Calculated properties

Al$_{2}$Si$_{2}$Se$_{7}$ in C2 by DFT-r2SCAN -> magnetic moment per atom 0.00 μB/atom
R-3 MgTiO3(10-14) on F-43m CdS(110) by r²SCAN+rVV10 -> ideal work of separation 0.65 J m⁻², shortest distance across the interface 2.22 angstrom, interface dipole potential -0.19 eV
Nb$_{2}$Te in C2/m by DFT-r2SCAN -> first-neighbor distance r(Nb–Nb) 2.77 angstrom, shortest Nb–Te distance 2.79 angstrom
BaMg$_{6}$Ga$_{2}$ in P4/mmm by DFT-r2SCAN -> Im ε$_{inter}$ at ħω = 0.5 eV 61, Im ε$_{inter}$ at ħω = 0.75 eV 38, Im ε$_{inter}$ at ħω = 1 eV 33, Im ε$_{inter}$ at ħω = 1.25 eV 44, Im ε$_{inter}$ at ħω = 1.5 eV 33, Im ε$_{inter}$ at ħω = 2 eV 21
Pm$_{2}$Br$_{5}$ in P2$_{1}$/m by r²SCAN+rVV10 -> shortest Pm–Br distance 2.92 angstrom
2H-WSe$_{2}$ in P6$_{3}$/mmc, Se-site Cl complexed with Se-site O by DFT-r2SCAN -> binding energy E$_{b}$ (Cl$_{Se}^{+}$ + O$_{Se}^{0}$ → (Cl$_{Se}$–O$_{Se}$)$^{+}$, energy released on pairing) 0.12 eV
CsHPO$_{3}$F in P$\bar{1}$ by DFT-r2SCAN -> K$_{0}$ 17 GPa
TiMo5Ir2 in P-4m2 by OFR2 (remark: doubtful: it includes the strain energy of another functional's geometry) -> formation energy -0.24 eV per atom
Mg$_{2}$GeSiN$_{4}$ in Pmn2$_{1}$ by DFT-HSE06 -> calculated E$_{g}$ (direct) 3.96 eV
I41/amd Mo2N(100) on Pm-3m TlCl(110) by r²SCAN+rVV10 (remark: this method failed a lab check: work of separation) -> ideal work of separation 1.01 J m⁻²
La$_{2}$ScVO$_{6}$ in P2$_{1}$/c by r²SCAN+U -> La RMS displacement per axis at 0 K 0.034 angstrom, Sc RMS displacement per axis at 0 K 0.038 angstrom, V RMS displacement per axis at 0 K 0.036 angstrom, O RMS displacement per axis at 0 K 0.058 angstrom
Ca$_{2}$Fe$_{2}$O$_{5}$ in Pnma by revPBE -> formation energy -1.95 eV per atom; vs experiment: formation enthalpy = -2140 kJ/mol, or -2.46 eV/atom (298 K, thermochemical tables)